Simulation summary

Q: What does SCAN give for magnesium metatitanate (C2/m) (remark: doubtful: it includes the strain energy of another functional's geometry)?
A: The ΔEf is -3.25 eV/atom.
Experiment gives MgTiO3 (R-3) a formation enthalpy of -1570 kJ/mol (298 K, Kubaschewski's thermochemical tables).

Q: What does r2SCAN give for Cs2Pa3IrO12 (cesium protactinium iridium oxide) (C2/m)?
A: The Cs 5p orbital occupancy per atom is 6.0, the centre of gravity of the occupied Cs 5p states with respect to the top of the valence band is -7.19 eV, the Pa 6d orbital occupancy per atom is 1.6, the centre of gravity of the occupied Pa 6d states with respect to the top of the valence band is -3.07 eV, the Pa 5f orbital occupancy per atom is 1.5 and the centre of gravity of the occupied Pa 5f states with respect to the top of the valence band is -1.88 eV.

Task: estimate the r2SCAN result for BaLa2Ru (R-3m).
Answer: asymmetry parameter of the electric field gradient at Ru 0.00

Q: What does r2SCAN with spin–orbit coupling give for anti-Ruddlesden-Popper Sr4Sb2O (I4/mmm)?
A: The conductivity-to-relaxation-time ratio (undoped, a direction, 600 K) is 6.6e-05 ×10¹⁸ per Ω m s, the conductivity-to-relaxation-time ratio (undoped, a direction, 900 K) is 0.0051 ×10¹⁸ per Ω m s, the undoped conductivity σ along lattice vector c divided by scattering time τ at 600 K is 1.8e-05 ×10¹⁸ per Ω m s and the undoped conductivity σ along lattice vector c divided by scattering time τ at 900 K is 0.0014 ×10¹⁸ per Ω m s.

Q: What does LDA give for TaAs (I41md) (+3% shear strain between [001] and [110])?
A: The ΔE vs. the undeformed cell is 4.228 meV/atom and the stress in shear is 2.768 GPa.

Q: What does HSE06 give for F on Se's site in Sr6SeS5 (C2/m)?
A: The (+1/0) defect level above the top of the valence band is 3.30 eV and the donor ionization energy (+1/0) is 0.05 eV.

Q: What does r2SCAN with spin–orbit coupling give for Na2FeTeO6 (R3)?
A: The net spin magnetization is 0.38 T.

Q: What does r2SCAN+SOC give for α-Sr2VO4 (I4/mmm) (biaxially strained by +1% in the (001) plane)?
A: The computed bandgap is 0.00 eV.
Measurements on Sr2VO4 (I4/mmm) find a band gap of 0.2 eV (film, optical conductivity).

Q: What does r2SCAN+rVV10 give for Ag2MnSnTe4 (I-42m)?
A: The average frequency weighted by the Ag partial VDOS is 81 cm^-1, the average frequency weighted by the Mn partial VDOS is 149 cm^-1, the average frequency weighted by the Sn partial VDOS is 126 cm^-1 and the average frequency weighted by the Te partial VDOS is 104 cm^-1.

Q: What does PBEsol+D3(BJ) give for orthorhombic magnesium metasilicate perovskite?
A: The ΔEf is -2.89 eV/atom.
Experimentally, MgSiO3 (Pnma) has a formation enthalpy of -1445.1 kJ/mol (perovskite (orthorhombic), 298 K).

Task: estimate the r2SCAN result for the Sr-Pd-In compound SrPd4In6 (P-6m2).
Answer: reflectance at 450 nm 55 %, reflectance at 550 nm 69 %, reflectance at 633 nm 73 % and reflectance at 650 nm 73 %

Q: What does r2SCAN give for CrW3O12 (chromium tungsten oxide) (P1)?
A: The electron effective mass mn* (density of states) is 9.5 m₀, the conduction band effective density of states Nc at room temperature is 7.4e+20 per cm³, the CB1–CB2 separation is 0.01 eV, the hole eff. mass is 3.2 m₀, the hole DOS mass mdh is 4.7 m₀ and the effective density of states in the valence band at room temperature is 2.5e+20 per cm³.

Q: What does HSE06 give for Li3InRh2O6 (lithium indium rhodium oxide) (C2/m)?
A: The computed bandgap is 3.61 eV.

Task: estimate the r2SCAN with HSE06 band edges result for a Mg-on-Cu substitution in CuGePS (R3m) (Δμ at the growth limit of lowest defect ΔHf).
Answer: defect formation enthalpy with the Fermi energy at midgap 0.98 eV

Q: What does r2SCAN give for Li2YbNb2O7 (lithium ytterbium niobium oxide) (Imm2)?
A: The Yb magnetic moment is 0.29 μ_B.

Task: estimate the r2SCAN+rVV10 result for NaI(100) covered by cubic GaN(100).
Answer: work of separation per unit area 1.16 J/m2, minimum interfacial distance 2.38 Å and interface dipole potential step ΔV -0.40 eV